Computed values

Compound & Symmetry & Case & Method & Remark & Result & experimental value \\
\hline
Cs$_3$HSe$_2$O$_8$ phase III & - & - & GW (G0W0 from r2SCAN) & - & theoretical E$_g$ 7.68 eV & - \\
In$_{13}$Ir$_4$Ba$_2$ & Cmc2$_1$, #36 & - & r²SCAN & - & Im ε$_{inter}$ at ħω = 0.5 eV 51; Im ε$_{inter}$ at ħω = 0.75 eV 36; Im ε$_{inter}$ at ħω = 1 eV 31; Im ε$_{inter}$ at ħω = 1.25 eV 26; Im ε$_{inter}$ at ħω = 1.5 eV 24; Im ε$_{inter}$ at ħω = 2 eV 21 & - \\
Sr4Ir2Zn3 & C2/m & - & r²SCAN & - & mean Bader basin volume V$_{Bader}$ of Sr 26.0 Å^3; mean Bader basin volume V$_{Bader}$ of Ir 31.0 Å^3; mean Bader basin volume V$_{Bader}$ of Zn 25.1 Å^3 & - \\
Ga$_{10}$CoLa$_2$ & I4/mmm, #139 & - & r²SCAN & - & unsigned quadrupole coupling constant (QCC) of Co 6.74 MHz; highest pure quadrupole resonance frequency of cobalt 1.44 MHz & - \\
GaTi$_3$C$_2$ MAX phase & - & F at an interstitial site & r²SCAN & - & E$_{bind}$ (single F interstitial) 2.76 eV; relaxation volume Ω$_{rel}$ of an interstitial fluorine atom 5.4 Å^3; total magnetic moment of the cell with one extra F atom relative to the pristine cell 0.00 μ_B & - \\
CuBiO3 & - & (100) film, about 10 Å thick (on the ordered crystal's own axes), with As for the outermost Bi & HSE06 & doubtful: the gap is so narrow that the bands may be crossed or inverted & theoretical smallest valence-to-conduction band gap at the same k-point 0.275 eV & - \\
Al5N3PAs & R3m & - & r²SCAN & - & theoretical density 3.304 g/cm^3; mean nearest-neighbour distance 2.022 angstrom; a 3.384 angstrom; c-axis lattice parameter 43.00 angstrom; d$_{avg}$ (Al site to first-shell neighbours) 2.072 angstrom & - \\
Y16Sc3Al5O36 & P1 & - & PBEsol & - & ε$_s$ 15.9 & - \\
Zn$_2$HgMgTe$_4$ & Aem2, #39 & - & LDA & doubtful: it includes the strain energy of another functional's geometry & relative energy E$_{rel}$ (reference: I$\bar{4}$2m ordering) -4.292 meV atom⁻¹ & - \\
TlAgHgF6 & P42nm & - & r²SCAN & - & main component V$_{zz}$ of the EFG tensor at Tl 13.3 ×10²¹ V/m²; thallium electric field gradient (EFG) asymmetry parameter 0.14; main component V$_{zz}$ of the EFG tensor at Ag 3.41 ×10²¹ V/m²; silver electric field gradient (EFG) asymmetry parameter 0.31 & - \\
PaLiF$_6$ & R$\bar{3}$, #148 & - & r²SCAN & - & minimum Li–F interatomic distance 2.01 angstrom; minimum Pa–F interatomic distance 2.11 angstrom & - \\
Co$_7$Ge & Fm$\bar{3}$m, #225 & - & PET-OMat-S (machine-learned potential) & - & ΔH$_f$ 0.00 eV per atom & - \\
CuPtNi & Imm2, #44 & - & r²SCAN & - & theoretical band gap including spin-orbit coupling 0.00 eV & - \\
ZnCoZrSc & P4mm, #99 & - & r²SCAN & - & shear elastic modulus 56.6 GPa; tensile modulus 144 GPa; lateral contraction ratio ν 0.27; theoretical density 6.24 g/cm^3; bulk modulus of elasticity 103 GPa; universal elastic anisotropy (A$_U$) 0.22 & - \\
Nb$_2$MgS$_4$ & Pnnm, #58 & - & r²SCAN & - & theoretical direct band gap 1.13 eV & - \\
BaTiO$_7$Te$_2$ & Ama2, #40 & - & r2SCAN+rVV10 & - & theoretical E$_g$ 2.35 eV & - \\
C$_{12}$H$_8$N$_4$O & Fdd2, #43 & - & r2SCAN+rVV10 & - & average QTAIM charge of C 0.28 e; average QTAIM charge of H 0.08 e; average QTAIM charge of O -0.36 e; average QTAIM charge of N -0.91 e & - \\
melilite-type Be$_2$Ho$_2$SiO$_7$ & - & - & r²SCAN & - & V/N 10.4 Å³ per atom & volume 10.52 Å³/atom (diffraction) \\
ordered MoGe$_{0.5}$Si$_{1.5}$ & P4mm, #99 & (110) surface plane, 9.1 Å thick layer & r2SCAN+rVV10 & doubtful: it includes the strain energy of another functional's geometry & E$_{surf}$ 2.40 J m⁻² & - \\
ZrSc$_3$ & P$\bar{6}$m2, #187 & (11$\bar{2}$0) surface plane, 4.9 Å thick layer & PBEsol & - & work function φ 3.13 eV & - \\
CeSrO$_3$ & Pnma, #62 & - & r²SCAN & - & shear elastic modulus 54.4 GPa; tensile modulus 142 GPa; lateral contraction ratio ν 0.31; theoretical density 5.74 g/cm^3; bulk modulus of elasticity 123 GPa; universal elastic anisotropy (A$_U$) 0.04 & density 5.81 g/cm³ (orthorhombic perovskite, 298 K, theoretical density from lattice parameters, X-ray diffraction), bulk modulus 110 GPa (GdFeO3-type perovskite, isothermal, from high-pressure compression) \\
ZnPtIrMg & F$\bar{4}$3m, #216 & Mössbauer signal from 193Ir nuclei & r²SCAN & - & iridium isomer shift referenced to metallic iridium -0.99 mm/s; Ir quadrupole splitting 0.00 mm/s & - \\
Na$_5$AuO$_5$C & Pmm2, #25 & - & r²SCAN & - & theoretical direct band gap 2.19 eV; theoretical band gap including spin-orbit coupling 2.03 eV & - \\
Ga$_2$Cu$_2$Se$_3$S & C2, #5 & CB electrons & r2SCAN + SOC & The undoped crystal's own electrons and holes change the coefficient by 10 μV/K or more up to 10¹⁸ per cm³ at 900 K, and the second set's often at heavier doping and lower temperature too. Those values hang on the gap, and on giving electrons and holes the same relaxation time. r2SCAN usually makes a gap too narrow. HSE06 gives these bands a gap of 1.51 eV & (S²σ/τ)_max at T = 300 K 1.2 ×10¹⁰ W/(m K² s); (S²σ/τ)_max at T = 600 K 3.4 ×10¹⁰ W/(m K² s); (S²σ/τ)_max at T = 900 K 6.2 ×10¹⁰ W/(m K² s) & - \\
Tl$_2$KCsBr$_4$ & P2/m, #10 & - & r2SCAN+rVV10 & - & V/N 38.6 Å³ per atom & - \\
Cu$_5$YS$_4$ & P2/m, #10 & - & r2SCAN+rVV10 & - & theoretical density 5.34 g/cm^3; formation energy ΔE$_{cp}$ relative to the most competing phases 32 meV atom⁻¹; cohesive energy 4.48 eV per atom & - \\
PtPdSr$_4$ & I4$_1$/amd, #141 & - & r²SCAN & - & Drude plasma energy ħΩ_p 1.71 eV; rms Fermi velocity ⟨v_F²⟩^(1/2) 5.08 ×10⁵ m/s; resistivity–mean free path product (ρλ) 89.5 ×10⁻¹⁶ Ω m²; lowest free-carrier plasma energy 1.69 eV; maximum plasma frequency 1.71 eV; resistivity × MFP along the best axis 89.1 ×10⁻¹⁶ Ω m² & - \\
Cr$_2$MnZnF$_8$ & C2/m, #12 & - & r2SCAN+U & - & unsigned quadrupole coupling constant (QCC) of Mn 37.9 MHz; highest pure quadrupole resonance frequency of manganese 10.7 MHz; main component V$_{zz}$ of the EFG tensor at Cr -4.86 ×10²¹ V/m²; chromium electric field gradient (EFG) asymmetry parameter 0.02; unsigned quadrupole coupling constant (QCC) of Cr 17.6 MHz; highest pure quadrupole resonance frequency of chromium 8.82 MHz & - \\
CaCo2B2 & I4/mmm & - & r²SCAN & - & Im ε$_{inter}$ at ħω = 3 eV 8.4; Im ε$_{inter}$ at ħω = 5 eV 5.9 & - \\
Ga$_2$Al$_2$SrBaO$_8$ & P$\bar{3}$, #147 & (0001) biaxial strain, ε = -0.5% & r²SCAN & - & lowest zone-centre optic mode frequency (negative when imaginary) 79.43 cm^-1; mean clamped-ion dielectric constant 3.070; long-wavelength refractive index n$_∞$ averaged over polarisation directions 1.752; n$_e$ − n$_o$ -0.042 & - \\
Al$_3$Rh$_4$Mg & P4/mmm, #123 & - & r²SCAN & metallic, and in good metals electrons carry most of the heat & bulk modulus divided by modulus of rigidity 1.69; longitudinal sound velocity v$_L$ 6.57 km s⁻¹; transverse acoustic velocity 3.78 km s⁻¹; average sound velocity 4.20 km s⁻¹; Debye temperature 526 K; minimum lattice thermal conductivity 1.4 W m-1 K-1 & - \\
Pd$_5$HfP & P4/mmm, #123 & - & r²SCAN & - & mean Bader basin volume V$_{Bader}$ of Hf 12.4 Å^3; mean Bader basin volume V$_{Bader}$ of Pd 16.6 Å^3; mean Bader basin volume V$_{Bader}$ of P 13.2 Å^3 & - \\